Computed values

ZnAgIn2 (space group Pm, #6), in the Au2AgZn lattice by HSE06 => theoretical band gap Eg 0.00 eV
TeAt3 (space group C2/m, #12) by HSE06 => theoretical band gap Eg 1.41 eV
Hf2ZrCaO7 (space group C2, #5), biaxial ε∥ = +2%, (001) plane by LMBJ => theoretical band gap Eg 5.95 eV
CsCl-type RuTi, [110], [001] shear strain component = +2.25% by r2SCAN => theoretical band gap Eg 0.00 eV; vs experimental value: unstrained RuTi (B2, Pm-3m): band gap 0 eV (a metal, no gap)
Ga2GeSe (space group I-42d, #122) by DD-r2SCANH => theoretical band gap Eg 1.21 eV
CrNbMo2W2C6 (space group Cm, #8), (001)-plane biaxial strain: -3.6%, cell clamped out of plane by LAK => theoretical band gap Eg 0.00 eV
ZnCaAsCl (space group R-3m, #166) by HSE06 => theoretical band gap Eg 1.78 eV
hcp ruthenium (space group P6_3/mmc, #194) by WC => theoretical band gap Eg 0.00 eV; vs experimental value: band gap 0 eV (a metal, no gap)
Ga3Ti2B (space group Imm2, #44) by PBEsol => theoretical band gap Eg 0.00 eV
La2SrS2F4 (space group I4/mmm, #139), biaxial ε∥ = +0.5%, (001) plane by evGW@r2SCAN => theoretical band gap Eg 4.46 eV
SnCu2SeS2 (space group Cc, #9) by HSEsol => theoretical band gap Eg 0.70 eV
In2Al (space group C2/c), (001) surface, 6.7 Å film by r2SCAN => theoretical band gap Eg 0.00 eV
BaSiN2 (space group Cmce) by r2SCAN => theoretical band gap Eg 3.42 eV; vs experimental value: optical gap 4.1 eV (roughly, at an unstated temperature)
SnLa6Te5 (space group C2/m, #12) by r2SCAN+rVV10 => theoretical band gap Eg 0.00 eV
La6GePb2 (space group Amm2, #38), in the La6GeSb2 lattice by HSE06 => theoretical band gap Eg 0.00 eV
Ga2CO (space group P-4m2, #115) by HISS => theoretical band gap Eg 2.33 eV